DFT results

Task: estimate the PET-OMat-S (machine-learned potential) result for CuAuPd2 [P4/mmm].
Answer: formation energy from the elements -0.10 eV atom⁻¹

Task: estimate the rVV10 result for GeAsSe [Pnna] (+1.5% uniaxial strain along [010]).
Answer: lowest optical phonon frequency at Γ (imaginary shown as negative) 23.24 cm⁻¹

Q: What does r2SCAN+rVV10 give for GaCuCs5Sb3 [R3m]?
A: The volumetric mass density is 4.05 g/cm³, the energy above the convex hull of competing phases is 153 meV per atom and the E_coh per atom is 2.35 eV atom⁻¹.

Task: estimate the hybrid DFT (HSE06) result for Pm on Ag's site in AgZnInTe3 [Cm] (remark: further charges may be stable; 4f levels left out).
Answer: (2+/0) CTL above the VBM 0.87 eV and (2+/0) CTL below the CBM 0.15 eV

Task: estimate the r2SCAN+rVV10 with HSE06 band edges result for a Ni substitutional on Cd (NiCd) in CdAg2SiTeSe3 [Cm] (optimal growth conditions for forming the defect).
Answer: formation energy at the VBM for charge state +1 0.94 eV, formation energy at the VBM for charge state 0 0.71 eV, formation energy at the VBM for charge state -1 1.52 eV and formation energy at the VBM for charge state -2 3.52 eV

Task: estimate the DFT (r2SCAN) result for Al5La3O12 garnet.
Answer: static dielectric constant κ 12.3

Task: estimate the r2SCAN+rVV10 result for Ba3Te2Se [P-3m1].
Answer: Ba 5p electron count per atom (filled states) 6.0, barycentre of the filled part of the Ba 5p band referenced to the valence band edge E_v -12.45 eV, Te 5s electron count per atom (filled states) 1.9, barycentre of the filled part of the Te 5s band referenced to the valence band edge E_v -9.22 eV, Te 5p electron count per atom (filled states) 5.4 and barycentre of the filled part of the Te 5p band referenced to the valence band edge E_v -0.90 eV

Q: What does LAK give for Tl-2212 (Tl-2212) (remark: in its own antiferromagnetic order)?
A: The magnetic moment per atom is 0.00 μB/atom.

Q: What does HSE06+BSE give for Sr3W2O9 [R-3m]?
A: The binding energy E_b of the lowest-energy direct exciton is 0.739 eV, the excitation energy of the lowest-lying bright excitonic state is 3.446 eV and the 589 nm refractive index with excitonic contributions included is 2.218.

Task: estimate the PBEsol+D3(BJ) result for a Sb substitutional on Zn (SbZn) (3-fold site) in ZnCdSiO4 [Cm] (site fraction 1/4) (remark: doubtful: it includes the strain energy of another functional's geometry).
Answer: substitutional energy 1.88 eV

Q: What does DFT (r2SCAN) give for Pd5Ta [Cmmm]?
A: The bulk modulus K is 201 GPa.

Q: What does r2SCAN+rVV10 give for P4mm BaTiO3(100) on Fm-3m GeTe(110)?
A: The work of interfacial separation is 0.630 J m⁻², the minimum interfacial distance is 1.88 Å and the potential step due to the interface dipole is -0.513 eV.

Q: What does DFT (r2SCAN) give for ordered Mg3In0.5Ga1.5 [P21/m]?
A: The orbital-resolved DOS at E_F for In 5s (eV⁻¹ per In atom) is 0.081, the orbital-resolved DOS at E_F for In 5p (eV⁻¹ per In atom) is 0.54, the orbital-resolved DOS at E_F for Ga 4s (eV⁻¹ per Ga atom) is 0.086 and the orbital-resolved DOS at E_F for Ga 4p (eV⁻¹ per Ga atom) is 0.45.

Task: estimate the r2SCAN+rVV10 result for RbNbS6 [Cc].
Answer: closest S–S contact distance 2.05 Å, distance between the nearest niobium and sulfur atoms 2.50 Å and distance between the nearest rubidium and sulfur atoms 3.35 Å

Q: What does DFT (r2SCAN) give for Ta2Zr [P63/mmc]?
A: The plasma frequency is 3.25 eV, the root-mean-square Fermi velocity is 2.28 ×10⁵ m/s, the interconnect figure of merit ρλ is 11.7 ×10⁻¹⁶ Ω m², the minimum plasma frequency is 2.99 eV, the highest plasma frequency ω_p in any direction is 3.37 eV and the product of bulk resistivity and mean free path (ρ_0λ) along the optimal axis is 10.8 ×10⁻¹⁶ Ω m².

Experimentally, Mn5Si3 (P63/mcm) has a volume of 12.44 Å³/atom (diffraction).
Q: What does DFT (r2SCAN) give for Mn5Si3 [I4/mcm]?
A: The volume per atom is 12.8 Å³ per atom.

Q: What does hybrid DFT (HSE06) give for Sn interstitial migration in zincblende boron arsenide (q=0) (remark: this method missed its lab check)?
A: The migration energy E_m for 3D transport is 2.85 eV.

Q: What does the study of doping limits (r2SCAN, against HSE06's band edges) give for potassium tantalate [Pm-3m]?
A: The Fermi-level limit for hole doping, measured upward from the top of the valence band is 0.91 eV and the n-type Fermi-level pinning position below the conduction band edge is -1.26 eV.

Q: What does HSE06+BSE give for C8H26In2N4 [P-1]?
A: The binding energy E_b of the lowest-energy direct exciton is 1.448 eV, the excitation energy of the lowest-lying bright excitonic state is 2.783 eV and the 589 nm refractive index with excitonic contributions included is 1.770.

Task: estimate the DFT (r2SCAN) result for SrCaAgIn [F-43m] (remark: metallic, and in good metals electrons carry most of the heat).
Answer: Pugh's ratio B/G 2.36, compressional wave velocity 3.32 km/s, shear wave velocity 1.73 km/s, mean sound velocity v_m 1.93 km/s, Debye temperature T_D 187 K and κ_L,min 0.40 W/(m·K)

Q: What does DFT (r2SCAN) give for PtPd8As2 [C2/m]?
A: The D(E_F) with spin-orbit interaction is 0.62 per eV per atom.

When Mg3V2O8 (Cmce) is measured, the optical gap is 3.85 eV (fundamental absorption boundary, optical absorption).
Q: What does PBEsol+DMFT give for magnesium orthovanadate [R-3m]?
A: The computed E_g is 3.86 eV.

Task: estimate the DFT (r2SCAN) result for La8Te [P-62m].
Answer: plasma frequency 2.19 eV, root-mean-square Fermi velocity 2.28 ×10⁵ m/s, interconnect figure of merit ρλ 25.7 ×10⁻¹⁶ Ω m², minimum plasma frequency 2.03 eV, highest plasma frequency ω_p in any direction 2.48 eV and product of bulk resistivity and mean free path (ρ_0λ) along the optimal axis 20.8 ×10⁻¹⁶ Ω m²

Task: estimate the DFT (r2SCAN) result for Y3NS3 [Pnma].
Answer: avg. Bader charge (Y) 2.02 e, avg. Bader charge (N) -1.82 e and avg. Bader charge (S) -1.42 e